{"formula": "Ta3VW4", "sg": "Cmmm", "xc": "PET-MAD-S 1.6 (machine-learned potential)", "remark": "without LO-TO splitting", "highest zone-center phonon frequency [cm-1]": 229}
{"formula": "CO2", "sg": "P42/mnm, no. 136", "xc": "r²SCAN+rVV10", "remark": "without LO-TO splitting", "highest zone-center phonon frequency [cm-1]": 2366, "experiment": "CO2 (alpha-CO2 (cubic), Pa-3): highest zone-centre phonon 2344 cm⁻¹ (film, 65 K, infrared transmission spectroscopy)"}
{"formula": "OsAlO4", "sg": "P21/c, no. 14", "xc": "DFT (PBEsol)", "remark": "without LO-TO splitting", "highest zone-center phonon frequency [cm-1]": 759}
{"formula": "Sr2PtO4", "sg": "Cmmm", "xc": "DFT (PBEsol)", "remark": "without LO-TO splitting", "highest zone-center phonon frequency [cm-1]": 525}
{"formula": "In2ZrF6", "sg": "P-3m1, no. 164", "xc": "rVV10", "remark": "without LO-TO splitting", "highest zone-center phonon frequency [cm-1]": 546}
{"formula": "CuCdGaS3", "sg": "Cm, no. 8", "case": "biaxial ε∥ = +1.5%, (001) plane", "xc": "r2SCAN meta-GGA", "remark": "without LO-TO splitting", "highest zone-center phonon frequency [cm-1]": 369}
{"formula": "CaMnF6", "sg": "R-3", "xc": "SevenNet-l3i5 (machine-learned potential)", "remark": "without LO-TO splitting", "highest zone-center phonon frequency [cm-1]": 594}
{"formula": "BeZn2Se3", "sg": "Imm2, no. 44", "case": "in the BeZn2S3 lattice", "xc": "BLYP+U", "remark": "without LO-TO splitting", "highest zone-center phonon frequency [cm-1]": 551, "experiment": "unstrained BeZn2Se3 (alloy, F-43m): highest zone-centre phonon 466 cm⁻¹ (Raman backscattering)"}
{"formula": "Ba2IrH5", "sg": "I4mm, no. 107", "xc": "N12-SX", "remark": "without LO-TO splitting", "highest zone-center phonon frequency [cm-1]": 1994}
{"formula": "YZr2F11", "sg": "Ibam, no. 72", "xc": "r2SCAN meta-GGA", "remark": "without LO-TO splitting", "highest zone-center phonon frequency [cm-1]": 662}
{"formula": "Ba3Ti2S7", "sg": "I4/mmm", "xc": "PET-OMAD-S (machine-learned potential)", "remark": "without LO-TO splitting", "highest zone-center phonon frequency [cm-1]": 329}
{"formula": "ordered Sr0.5Ca0.5ZnCl4", "sg": "I-4, no. 82", "case": "under +3.6% shear between [001] and [110]", "xc": "DFT (PBEsol)", "remark": "without LO-TO splitting", "highest zone-center phonon frequency [cm-1]": 291}
{"formula": "Cs2GeP4O13", "sg": "P-1", "xc": "r2SCAN meta-GGA", "remark": "without LO-TO splitting", "highest zone-center phonon frequency [cm-1]": 1322}
{"formula": "K2NaBi", "sg": "P63/mmc, no. 194", "xc": "PET-MAD-S 1.6 (machine-learned potential)", "remark": "without LO-TO splitting", "highest zone-center phonon frequency [cm-1]": 147}
{"formula": "CaNiN", "sg": "P42/mmc", "xc": "r2SCAN meta-GGA", "remark": "without LO-TO splitting", "highest zone-center phonon frequency [cm-1]": 857}
{"formula": "Mo2BP", "sg": "P63/mmc", "xc": "DFT (PBEsol)", "remark": "without LO-TO splitting", "highest zone-center phonon frequency [cm-1]": 630}
{"formula": "ordered Mg0.25Zn0.75Se0.25Te0.75", "sg": "P3m1, no. 156", "xc": "PET-MAD-S 1.6 (machine-learned potential)", "remark": "without LO-TO splitting", "highest zone-center phonon frequency [cm-1]": 301}
{"formula": "ordered Mn2FeGe0.5Si0.5", "sg": "P-4m2, no. 115", "case": "P = 16 GPa", "xc": "DFT (PBEsol)", "remark": "without LO-TO splitting", "highest zone-center phonon frequency [cm-1]": 410}
{"formula": "AgCuIn2Te4", "sg": "I-42m, no. 121", "xc": "r²SCAN+rVV10", "remark": "without LO-TO splitting", "highest zone-center phonon frequency [cm-1]": 179}
{"formula": "ε1-Cu3Ge", "case": "uniaxial strain ε = -0.5% along [001]", "xc": "DFT (PBEsol)", "remark": "without LO-TO splitting", "highest zone-center phonon frequency [cm-1]": 244}
{"formula": "Cs2SiF6", "sg": "Fm-3m, no. 225", "xc": "r2SCAN meta-GGA", "remark": "without LO-TO splitting", "highest zone-center phonon frequency [cm-1]": 726, "experiment": "highest zone-centre phonon 723 cm⁻¹ (powder, infrared absorption in Nujol mull)"}
{"formula": "La6InAgZn4", "sg": "I4/mmm, no. 139", "case": "in the Y6InAgZn4 lattice", "xc": "MACE-MPA-0 (machine-learned potential)", "remark": "without LO-TO splitting", "highest zone-center phonon frequency [cm-1]": 152}
{"formula": "GaVS4", "sg": "Pnc2, no. 30", "xc": "r2SCAN meta-GGA", "remark": "without LO-TO splitting", "highest zone-center phonon frequency [cm-1]": 387}
{"formula": "KAuTe", "sg": "F-43m, no. 216", "xc": "r2SCAN meta-GGA", "remark": "without LO-TO splitting", "highest zone-center phonon frequency [cm-1]": 168}